Calculated properties

According to r²SCAN, perovskite BaZrS3 in Pnma has a shear modulus of 36 GPa and a Young's modulus of 94 GPa. As measured, it has a Young's modulus of 84.2 GPa (single crystal, nanoindentation).